* CaMgSn in P2_1/m, #11: r2SCAN meta-GGA shear elastic modulus 36.1 GPa, elastic modulus (E) 85.2 GPa, Poisson's ratio 0.18, density ρ 3.77 g/cm^3, hydrostatic bulk modulus 44.2 GPa, universal anisotropy 0.02
* CoNi3(11-20) in R-3m, #166, 7.3 Å film: DFT (PBEsol) mean distance to the closest neighbouring atom 2.357 angstrom, height difference between the highest and lowest nuclei in the film 5.938 angstrom, minimum distance between any two atoms 2.333 angstrom
* Ba2BiNbO6 in C2/m, #12: mBEEF computed band gap E_g 2.37 eV; vs measured: Ba2BiNbO6 (double perovskite, R-3): band gap = 2.8 eV (film, 300 K, UV-vis-NIR absorption)
* SrInBF6 in P1, #1, sheet, 2 layers: rVV10 (remark: doubtful) surface electron affinity 5.31 eV
* TlHo3(AsO4)4 in P-4m2: r2SCAN+rVV10 E_f -2.32 eV/atom
* Zn3SnSi2O8 in C2/m, #12: DFT (PBEsol) median of the optical transition energies 7.521 eV
* Ca2Cr3O8 in P-1, #2: r2SCAN+U distance to the convex hull 63 meV/atom, density ρ 3.97 g/cm^3
* Y3Zn3Al2 in Cmcm, #63: r2SCAN meta-GGA d(log moment)/d(log volume) 1.38, hydrostatic bulk modulus 73.2 GPa
* MgZn2Sb2 in P-3m1: WC density of states within about 0.2 eV of the Fermi energy 0.183 states/eV per atom
* Mn2TcO6 in P-31m, #162: r2SCANh computed band gap E_g 1.94 eV
* GdVO3 in Pc, #7: r2SCAN meta-GGA T_MF 302 K, Θ_CW -55 K, magnon bandwidth 106 meV, maximum magnon velocity 2.0 km/s, magnon velocity (minimum) 1.2 km/s; vs measured: GdVO3 (Pnma): Curie-Weiss temperature = -5 K (Gd sublattice, fitted below the V ordering temperature)
* SrLa2GeN in P4/mmm, #123: r2SCAN+rVV10 shear elastic modulus 44.2 GPa, elastic modulus (E) 109 GPa, Poisson's ratio 0.24, density ρ 5.90 g/cm^3, hydrostatic bulk modulus 69.2 GPa, universal anisotropy 0.22
* AgAuV2S4 in P-3m1, #164: r2SCAN+SOC orbital moment per V atom for M ∥ [0.50 1 0.35] -0.004 μ_B, vanadium orbital moment m_orb for S ∥ a -0.011 μ_B
* Cs2TcI5Br in I4mm, #107: r2SCAN+rVV10 absolute value of the spin moment μ_S at the Tc site (SOC included) 2.22 μ_B
* Fr2Ni3S4 in Fmmm: r2SCAN+rVV10 electron effective mass 1.20 m_0
* Pd9PtAu2 in P4/mmm, #123: r2SCAN meta-GGA computed E_g^SOC 0.00 eV